Simulation summary

According to r2SCAN+rVV10, tetragonal MoO₂(100) deposited on NdScO₃(001) (remark: this method failed a lab check: work of separation) has a W_sep of 1.28 J/m2.
According to r2SCAN meta-GGA, K₂Zn(SeO₄)₂·6H₂O (space group P2₁/c) has an electron effective mass in a direction tilted 7 degrees from the a axis of 0.59 m_e, an electron effective mass in a direction tilted 7 degrees from the perpendicular to the ab plane of 0.61 m_e and a conduction-band effective mass along b of 0.62 m_e.
At the r2SCAN meta-GGA level, SiSe2 (space group Fdd2) (on the lattice of GeSe2) (remark: without LO-TO splitting) shows a highest optical phonon frequency at Γ of 473 1/cm. When unstrained SiSe2 (bulk chain structure of edge-sharing tetrahedra, Ibam) is measured, the highest zone-centre phonon is 515 cm⁻¹ (Raman).
At the HSE06 hybrid DFT level, the (010) surface of VTaO₄ (space group P2₁/c) (4.7 Å thin film) shows a theoretical band gap Eg of 2.96 eV.
At the r2SCAN meta-GGA level, NaCrSeS (space group R3m) (for T = 300 K) shows a cubic anharmonic force as a percentage of the harmonic force at classical thermal displacements of 18, a percent of heat-carrying phonon scattering due to four-phonon processes of 10 and a percentage contribution of tunneling to thermal conductivity of 1.
According to r2SCAN meta-GGA, Hf₂TiAl₃ (space group P6₃/mmc) has a R at λ = 450 nm of 54 %, a R at λ = 550 nm of 50 %, a R at λ = 633 nm of 55 % and a R at λ = 650 nm of 56 %.
According to r2SCAN meta-GGA, a self-trapped electron in Al4SnO7 (space group Pmn21) has a trapping energy of 0.46 eV, a level position below the CBM of 1.97 eV, a lattice deformation energy of 1.51 eV and a migration barrier of 0.46 eV.
According to HISS, ScNiGa (space group Imma) has a theoretical band gap Eg of 0.00 eV.
At the r2SCAN meta-GGA level, LaMnZn₁₁ (space group C2/m) shows a modulus of rigidity of 53.4 GPa, an E of 133 GPa, a transverse contraction ratio of 0.24, a density ρ of 7.34 g cm⁻³, a hydrostatic bulk modulus of 85.6 GPa and a Ranganathan–Ostoja-Starzewski anisotropy index of 0.29.
According to r2SCAN+rVV10, (NH₄)₂CuBr₄·2H₂O (space group P4₂/mnm) has a volume per atom of 12.0 Å³ per atom. Experimentally, it has a volume of 12.20 Å³/atom (diffraction).
At the r2SCAN meta-GGA level, Sr₃Ir₂C (space group C2/c) shows a number of electrons in occupied 5d states per Ir atom of 8.3, an occupied Ir 5d band center relative to the Fermi level of -2.59 eV, a number of electrons in occupied 2p states per C atom of 3.4 and an occupied C 2p band center relative to the Fermi level of -4.33 eV.
At the r2SCAN+rVV10 level, rock-salt yttrium monotelluride (space group Fm-3m) shows a density of states at the Fermi level of 0.56 per eV per atom.
According to DD-r2SCANH with spin-orbit coupling, ilmenite-type sodium niobate has a DD-r²SCANH direct–fundamental gap difference Eg,dir − Eg of 0.00 eV.
According to r2SCAN meta-GGA, BaMg₃Al (space group P2₁/m) has a heat of formation of -0.09 eV/atom.
At the r2SCAN, from the optical spectrum level, La₂NiTe₆ (space group Amm2) (wavelength: 633, thickness: 10) shows a free-carrier plasma frequency ωp of 4.09 eV.
According to r2SCAN meta-GGA, FeMo6Se8 (space group P1) has an energy above hull (E_hull) of 23 meV atom⁻¹, a cohesive energy per atom of 4.49 eV/atom and a density ρ of 6.57 g cm⁻³.
According to r2SCAN meta-GGA, Y₂Pd₃Ag₂ (space group C2/m) has a C_abs/V of a small sphere in water (400–700 nm) of 22 μm²/μm³ and a C_abs/V of a small sphere in water (700–1350 nm) of 6.3 μm²/μm³.
At the HSE06 with spin-orbit coupling level, BaIn₂Sb₂ (space group R-3m) shows an energy gap Eg from HSE06 with spin-orbit interaction of 0.14 eV and an E_inv (HSE06, negative for inverted bands) of -0.25 eV.
At the r2SCAN+D4 level, beta-tantalum oxynitride shows a magnetization M of 0.00 Bohr magnetons per atom.
At the r2SCAN meta-GGA level, HfPd₆In₅ (space group Cmmm) shows an elastic stiffness C11 of 203 GPa, an elastic stiffness C12 of 82.9 GPa, an elastic stiffness C13 of 124 GPa, an elastic stiffness C22 of 200 GPa, an elastic stiffness C23 of 120 GPa and an elastic stiffness C33 of 152 GPa.
At the r2SCAN meta-GGA level, Ca₂CuZn₃ (space group Fmmm) shows an interband ε2 at 3 eV of 4.0 and an interband ε2 at 5 eV of 4.4.
According to HSE06 + SOC, Sb2OSe2 (space group C2/m) has a ni(900 K) of 7.9e+16 per cm³.
At the DFT (PBEsol) level, Cu₂HgSnS₂Se₂ (space group Ama2) shows a theoretical band gap Eg of 0.00 eV.
According to r2SCAN meta-GGA, MnCu₄Zn₁₅ (space group P4/mmm) has a heat of formation of -0.06 eV/atom.
At the r2SCAN meta-GGA level, RhPtZn3Sn2 (space group P63/mmc) shows a heat of formation of -0.42 eV/atom.
At the DFT (PBEsol) level, YNiGe (space group P4/nmm) shows a wavenumber of the lowest-lying optical phonon at the Brillouin zone centre (negative if imaginary) of 82.67 1/cm, a 300 K lattice-scattering resistivity in the basal plane of 69.70 micro-ohm cm, a phonon-limited electrical resistivity ρc at 300 K of 96.53 micro-ohm cm, an electron-phonon interaction constant lambda of 0.695 and a 300 K electron mean free path of 2.463 nm.
At the r2SCAN meta-GGA level, Ba2Ru3O10 (space group C2/m) shows a Pugh's ratio B/G of 2.76, a longitudinal acoustic velocity of 4.05 km s⁻¹, a vt of 2.00 km s⁻¹, a mean sound velocity vm of 2.25 km s⁻¹, a T_Debye of 276 K and a minimum phonon thermal conductivity of 0.76 W m⁻¹ K⁻¹.
At the r2SCAN meta-GGA level, the (11-20) surface of BaTcO3 (space group P63/mmc) shows a surface energy σ of 1.25 J/m2.
At the HSE06 hybrid DFT level, BaAg2ZnF6 (space group P21/c) shows a theoretical smallest direct gap of 4.01 eV and a theoretical energy gap including spin-orbit interaction of 3.84 eV.
At the r2SCAN meta-GGA level, NdRuGe (space group P4/nmm) shows an abs(CQ) for Ge of 4.08 MHz and a highest Ge NQR frequency of 0.680 MHz.
At the HSE06 hybrid DFT level, BaFe(PO4)F2 (space group P21/c) shows a maximum magnitude of the atomic-sphere moment μ(Fe) of 4.08 μ_B.
At the r2SCAN meta-GGA level, Mg2Pd2Zn3 (space group C2/m) shows a volume per atom of 16.2 Å³ per atom.